Calculated properties

In experiments on Rb (Im-3m), the linear thermal expansion coefficient is 90 10⁻⁶/K (body-centered cubic), the Grüneisen parameter is 1.48 (298 K, from expansion, compressibility and heat capacity), the heat capacity is 31 J/(mol K) (bcc, 300 K) and the standard entropy is 76.7 J/(mol K) (298.15 K).
Task: estimate the DFT-PBEsol result for body-centered cubic Rb (remark: doubtful).
Answer: mean linear thermal expansion coefficient at 300 K 68.73 10⁻⁶/K, mean Grüneisen parameter at 300 K 1.255, heat capacity at constant pressure at 300 K 27.50 J/(mol K) and entropy at 298.15 K 74.46 J/(mol K)

Task: estimate the DFT (r2SCAN) result for tetragonal ordered In0.2Ga0.4Al0.4P (space group I-4m2).
Answer: mean linear thermal expansion coefficient at 300 K 3.815 10⁻⁶/K, mean Grüneisen parameter at 300 K 0.583, heat capacity at constant pressure at 300 K 42.90 J/(mol K) and entropy at 298.15 K 50.66 J/(mol K)

Q: What does PET-OMAD-S (machine-learned potential) give for tetragonal YScV2O8 (space group I-4)?
A: The mean linear thermal expansion coefficient at 300 K is 7.359 10⁻⁶/K, the mean Grüneisen parameter at 300 K is 1.220, the heat capacity at constant pressure at 300 K is 224.8 J/(mol K) and the entropy at 298.15 K is 215.0 J/(mol K).

Task: estimate the DFT (r2SCAN) result for chalcopyrite AgAlSe2 (space group I-42d).
Answer: mean linear thermal expansion coefficient at 300 K 5.760 10⁻⁶/K, mean Grüneisen parameter at 300 K 0.658, heat capacity at constant pressure at 300 K 92.72 J/(mol K) and entropy at 298.15 K 151.16 J/(mol K)

Task: estimate the DFT (r2SCAN) result for monoclinic SrMg2Zr3N6 (space group C2/m).
Answer: mean linear thermal expansion coefficient at 300 K 11.87 10⁻⁶/K, mean Grüneisen parameter at 300 K 2.376, heat capacity at constant pressure at 300 K 246.0 J/(mol K) and entropy at 298.15 K 244.1 J/(mol K)

Experimentally, AlP (F-43m) has a linear thermal expansion coefficient of 4.5 10⁻⁶/K (300 K) and a standard entropy of 11.3 cal/(mol K) (298 K). Experimentally, AlP (zincblende, F-43m) has a heat capacity of 42.2 J/(mol K).
Task: estimate the PET-OMAD-S (machine-learned potential) result for wurtzite AlP.
Answer: mean linear thermal expansion coefficient at 300 K 2.119 10⁻⁶/K, mean Grüneisen parameter at 300 K 0.311, heat capacity at constant pressure at 300 K 41.50 J/(mol K) and entropy at 298.15 K 44.02 J/(mol K)

Q: What does PET-OMAD-S (machine-learned potential) give for orthorhombic Mg2AsN3 (space group Cmc2_1)?
A: The mean linear thermal expansion coefficient at 300 K is 4.199 10⁻⁶/K, the mean Grüneisen parameter at 300 K is 0.694, the heat capacity at constant pressure at 300 K is 105.66 J/(mol K) and the entropy at 298.15 K is 89.40 J/(mol K).

Experimentally, Cu3Sn (phase not stated) has a heat capacity of 101 J/(mol K) (298 K). Experimentally, Cu3Sn (ε, orthorhombic, Cmcm) has a linear thermal expansion coefficient of 19 10⁻⁶/K.
Q: What does DFT-PBEsol give for cubic Cu3Sn (space group Pm-3m)?
A: The mean linear thermal expansion coefficient at 300 K is 19.61 10⁻⁶/K, the mean Grüneisen parameter at 300 K is 2.605, the heat capacity at constant pressure at 300 K is 101.48 J/(mol K) and the entropy at 298.15 K is 154.32 J/(mol K).

Task: estimate the DFT-PBEsol result for inverse perovskite La3InN.
Answer: mean linear thermal expansion coefficient at 300 K 8.366 10⁻⁶/K, mean Grüneisen parameter at 300 K 1.173, heat capacity at constant pressure at 300 K 121.80 J/(mol K) and entropy at 298.15 K 207.35 J/(mol K)

In experiments on NaH (Fm-3m), the linear thermal expansion coefficient is 64 10⁻⁶/K (295 K, quoted from Handbook of Physical Quantities), the heat capacity is 36.4 J/(mol K) (298.15 K, evaluated compilation) and the standard entropy is 40 J/(mol K) (298.15 K, evaluated compilation).
Q: What does DFT-PBEsol give for cubic NaH (space group Fm-3m) (remark: doubtful)?
A: The mean linear thermal expansion coefficient at 300 K is 34.47 10⁻⁶/K, the mean Grüneisen parameter at 300 K is 1.213, the heat capacity at constant pressure at 300 K is 35.58 J/(mol K) and the entropy at 298.15 K is 38.12 J/(mol K).

In experiments on CaTe (Fm-3m), the standard entropy is 80.8 J/(mol K) (298 K).
Task: estimate the PET-OMAD-S (machine-learned potential) result for B1 CaTe.
Answer: mean linear thermal expansion coefficient at 300 K 13.72 10⁻⁶/K, mean Grüneisen parameter at 300 K 1.309, heat capacity at constant pressure at 300 K 49.00 J/(mol K) and entropy at 298.15 K 80.66 J/(mol K)

Task: estimate the DFT (r2SCAN) result for tetragonal ordered MgSn0.5Si0.5P2 (space group I-4).
Answer: mean linear thermal expansion coefficient at 300 K 3.896 10⁻⁶/K, mean Grüneisen parameter at 300 K 0.532, heat capacity at constant pressure at 300 K 85.76 J/(mol K) and entropy at 298.15 K 98.92 J/(mol K)

Q: What does DFT-PBEsol give for monoclinic ordered AgAlSe1.5S0.5 (space group C2)?
A: The mean linear thermal expansion coefficient at 300 K is 2.600 10⁻⁶/K, the mean Grüneisen parameter at 300 K is 0.259, the heat capacity at constant pressure at 300 K is 91.48 J/(mol K) and the entropy at 298.15 K is 144.96 J/(mol K).

Experimentally, PbS (Fm-3m) has a linear thermal expansion coefficient of 21 10⁻⁶/K (B1, polycrystal, 293 K, bulk coarse-grained, approximate value), a Grüneisen parameter of 1.94 (298 K, from measured expansion, compressibility, heat capacity), a heat capacity of 49.5 J/(mol K) (298.15 K, evaluated compilation) and a standard entropy of 91 J/(mol K) (cubic).
Q: What does DFT-PBEsol give for galena (PbS) (space group Fm-3m)?
A: The mean linear thermal expansion coefficient at 300 K is 20.61 10⁻⁶/K, the mean Grüneisen parameter at 300 K is 2.351, the heat capacity at constant pressure at 300 K is 50.46 J/(mol K) and the entropy at 298.15 K is 89.94 J/(mol K).

Task: estimate the PET-OMAD-S (machine-learned potential) result for defect chalcopyrite ZnAl2Se4.
Answer: mean linear thermal expansion coefficient at 300 K 9.085 10⁻⁶/K, mean Grüneisen parameter at 300 K 0.697, heat capacity at constant pressure at 300 K 160.72 J/(mol K) and entropy at 298.15 K 231.49 J/(mol K)

Q: What does PET-OMAD-S (machine-learned potential) give for CuAu-ordered Al0.5Ga0.5N (space group P-4m2)?
A: The mean linear thermal expansion coefficient at 300 K is 3.632 10⁻⁶/K, the mean Grüneisen parameter at 300 K is 0.811, the heat capacity at constant pressure at 300 K is 33.40 J/(mol K) and the entropy at 298.15 K is 27.36 J/(mol K).

Task: estimate the DFT-PBEsol result for Sc4Pt4Bi3Sb (space group P-43m).
Answer: mean linear thermal expansion coefficient at 300 K 9.252 10⁻⁶/K, mean Grüneisen parameter at 300 K 1.755, heat capacity at constant pressure at 300 K 290.0 J/(mol K) and entropy at 298.15 K 447.6 J/(mol K)

Measurements on Be2PN3 (Cmc21) find a linear thermal expansion coefficient of 6.57 10⁻⁶/K (323 to 1173 K, high-temperature powder X-ray diffraction).
Q: What does DFT (r2SCAN) give for orthorhombic Be2PN3 (space group Cmc2_1)?
A: The mean linear thermal expansion coefficient at 300 K is 3.753 10⁻⁶/K, the mean Grüneisen parameter at 300 K is 0.997, the heat capacity at constant pressure at 300 K is 73.68 J/(mol K) and the entropy at 298.15 K is 38.712 J/(mol K).

Q: What does DFT (r2SCAN) give for tetragonal ordered Hf0.25Zr0.75O2 (space group I-42m)?
A: The mean linear thermal expansion coefficient at 300 K is 12.21 10⁻⁶/K, the mean Grüneisen parameter at 300 K is 2.449, the heat capacity at constant pressure at 300 K is 58.02 J/(mol K) and the entropy at 298.15 K is 57.57 J/(mol K).

In the lab, CuTlSe2 (I-42d) shows a standard entropy of 176.1 J/(mol K) (298 K, EMF).
Q: What does DFT (r2SCAN) give for tetragonal CuTlSe2 (space group P-4m2)?
A: The mean linear thermal expansion coefficient at 300 K is 9.252 10⁻⁶/K, the mean Grüneisen parameter at 300 K is 0.987, the heat capacity at constant pressure at 300 K is 97.28 J/(mol K) and the entropy at 298.15 K is 172.60 J/(mol K).

Q: What does DFT-PBEsol give for monoclinic Si2SO3 (space group C2)?
A: The mean linear thermal expansion coefficient at 300 K is 9.815 10⁻⁶/K, the mean Grüneisen parameter at 300 K is 0.470, the heat capacity at constant pressure at 300 K is 98.94 J/(mol K) and the entropy at 298.15 K is 101.58 J/(mol K).

Task: estimate the DFT (r2SCAN) result for α-cristobalite-like CO2 (space group P4_12_12).
Answer: mean linear thermal expansion coefficient at 300 K 5.280 10⁻⁶/K, mean Grüneisen parameter at 300 K 0.893, heat capacity at constant pressure at 300 K 34.29 J/(mol K) and entropy at 298.15 K 22.569 J/(mol K)

Q: What does PET-OMAD-S (machine-learned potential) give for trigonal Fe3TiSi2 (space group P-3m1)?
A: The mean linear thermal expansion coefficient at 300 K is 8.194 10⁻⁶/K, the mean Grüneisen parameter at 300 K is 1.751 and the heat capacity at constant pressure at 300 K is 128.88 J/(mol K).

Experiment gives NiAl (Pm-3m) a linear thermal expansion coefficient of 15.1 10⁻⁶/K (B2 (CsCl type)), a heat capacity of 10.984 cal/(mol K) (298 K) and a standard entropy of 54.1 J/(mol K) (cubic, 298 K).
Q: What does PET-OMAD-S (machine-learned potential) give for B2 NiAl (space group Pm-3m)?
A: The mean linear thermal expansion coefficient at 300 K is 14.06 10⁻⁶/K, the mean Grüneisen parameter at 300 K is 2.074, the heat capacity at constant pressure at 300 K is 45.90 J/(mol K) and the entropy at 298.15 K is 52.90 J/(mol K).

Q: What does DFT (r2SCAN) give for orthorhombic ordered Ta0.5Nb0.5Ni3 (space group Cmmm)?
A: The mean linear thermal expansion coefficient at 300 K is 8.642 10⁻⁶/K, the mean Grüneisen parameter at 300 K is 1.887, the heat capacity at constant pressure at 300 K is 95.24 J/(mol K) and the entropy at 298.15 K is 117.12 J/(mol K).

Q: What does DFT (r2SCAN) give for cubic Lu4O (space group Pm-3m)?
A: The mean linear thermal expansion coefficient at 300 K is 16.19 10⁻⁶/K, the mean Grüneisen parameter at 300 K is 1.872, the heat capacity at constant pressure at 300 K is 127.55 J/(mol K) and the entropy at 298.15 K is 216.25 J/(mol K).

Q: What does PET-OMAD-S (machine-learned potential) give for orthorhombic Li9Bi2Sb (space group Immm)?
A: The mean linear thermal expansion coefficient at 300 K is 37.99 10⁻⁶/K, the mean Grüneisen parameter at 300 K is 1.630, the heat capacity at constant pressure at 300 K is 281.8 J/(mol K) and the entropy at 298.15 K is 358.7 J/(mol K).

Task: estimate the PET-OMAD-S (machine-learned potential) result for cubic Sn3C5 (space group P-43m).
Answer: mean linear thermal expansion coefficient at 300 K 5.391 10⁻⁶/K, mean Grüneisen parameter at 300 K 1.265, heat capacity at constant pressure at 300 K 138.64 J/(mol K) and entropy at 298.15 K 133.68 J/(mol K)

In the lab, GaAs (F-43m) shows a linear thermal expansion coefficient of 5.7 10⁻⁶/K (rounded guide value), a Grüneisen parameter of 0.75 (high-temperature value, thermal expansion) and a standard entropy of 15.34 cal/(mol K) (single crystal, 298 K). In the lab, GaAs (zincblende, F-43m) shows a heat capacity of 50.6 J/(mol K) (300 K).
Q: What does PET-OMAD-S (machine-learned potential) give for GaAs (space group Cmc21)?
A: The mean linear thermal expansion coefficient at 300 K is 3.874 10⁻⁶/K, the mean Grüneisen parameter at 300 K is 0.435, the heat capacity at constant pressure at 300 K is 46.76 J/(mol K) and the entropy at 298.15 K is 68.24 J/(mol K).

Task: estimate the PET-OMAD-S (machine-learned potential) result for cubic Nb6IrPt (space group Pm-3).
Answer: mean linear thermal expansion coefficient at 300 K 6.845 10⁻⁶/K, mean Grüneisen parameter at 300 K 1.755, heat capacity at constant pressure at 300 K 193.68 J/(mol K) and entropy at 298.15 K 291.60 J/(mol K)

Experimentally, CuGaS2 (I-42d) has a linear thermal expansion coefficient of 7.7 10⁻⁶/K and a heat capacity of 89.2 J/(mol K) (single crystal).
Q: What does DFT-PBEsol give for chalcopyrite CuGaS2?
A: The mean linear thermal expansion coefficient at 300 K is 7.553 10⁻⁶/K, the mean Grüneisen parameter at 300 K is 0.972, the heat capacity at constant pressure at 300 K is 90.12 J/(mol K) and the entropy at 298.15 K is 117.52 J/(mol K).

Q: What does PET-OMAD-S (machine-learned potential) give for orthorhombic ordered Mg0.25Cd0.75As2 (space group C222)?
A: The mean linear thermal expansion coefficient at 300 K is 6.445 10⁻⁶/K, the mean Grüneisen parameter at 300 K is 0.464, the heat capacity at constant pressure at 300 K is 71.37 J/(mol K) and the entropy at 298.15 K is 117.45 J/(mol K).